First-principles data

| formula | space group | case | method | remark | result | expt. |
|---|---|---|---|---|---|---|
| Sr3Pb4Te7 | R3, No. 146 | - | HSE06 | - | computed least direct gap 2.21 eV | - |
| MoFe2B4 | Immm, No. 71 | - | r2SCAN | - | volume 8.4 Å³/atom | volume 8.47 Å³/atom (diffraction) |
| CaNi2Si2 | I4/mmm, No. 139 | - | LDA | - | density of states within about 0.2 eV of the Fermi level 0.562 states/eV per atom | - |
| W2FeNiB2 | Pmn2_1, No. 31 | - | r2SCAN | - | bulk modulus 310 GPa | - |
| (001) iron diantimonide surface | Pnnm, No. 58 | thickness t = 7.8 Å | PBEsol | doubtful | mean distance to the nearest neighbour 2.463 Å; distance between the film's outermost nuclei 6.175 Å; shortest distance between two atoms 2.431 Å | - |
| MgRh2Si | Fm-3m, No. 225 | - | PBEsol | - | magnetic moment 0.00 μB/atom | - |
| BaLa2O4 | I-42d | - | r²SCAN+rVV10 | - | computed band gap 3.82 eV | - |
| Li3ScCl6 | C2, No. 5 | - | HSE06 | - | computed least direct gap 5.52 eV | - |